DFT results

crystal, space group, case, functional, remark, result, experiment
tetragonal Ti2CuAl, "P4/mmm, tetragonal", -, GGA-PBEsol, -, atomic volume 15 Å³ per atom, -
HfSSe, C2/m, "sheet, 1 layer", r2SCAN+D3(BJ), -, cleavage energy 0.3 J/m^2, -
tetragonal MgPb5, "I4/mcm, tetragonal", -, r²SCAN, -, formation energy per atom 0.0 eV per atom, -
cubic HgTa2O6, "Fm-3m, cubic", -, r²SCAN, -, net magnetization 0.0 μ_B/atom, -
In2HfCl6, P-3m1, -, r2SCAN+rVV10, -, net magnetization 0.0 μ_B/atom, -
LiZn2BS4, Pmn21, -, r²SCAN, -, mass per unit volume 3.31 g/cm³; decomposition energy (negative if stable) 11 meV per atom; cohesive energy 3.76 eV per atom, -
TaVN2, P-6m2, -, GGA-PBE, without LO-TO splitting, highest optical phonon frequency at Γ 628 cm-1, -
LiCoS2, I-42d, -, r²SCAN, -, atomic volume 19 Å³ per atom, -
Li2MgNiH4, I-4, -, r²SCAN, -, net magnetization 0.0 μ_B/atom, -
tetragonal Pd2TiTe2, "I-42d, tetragonal", -, r2SCAN+rVV10, -, decomposition energy (negative if stable) 28 meV per atom, -
trigonal CaMg2Bi2, "P-3m1, trigonal", -, r2SCAN+rVV10, without LO-TO splitting, highest optical phonon frequency at Γ 242 cm-1, -
hexagonal germania, -, -, r2SCAN+rVV10, -, incompressibility 44 GPa, "bulk modulus = 39.2 GPa (single crystal, high-pressure single-crystal X-ray diffraction)"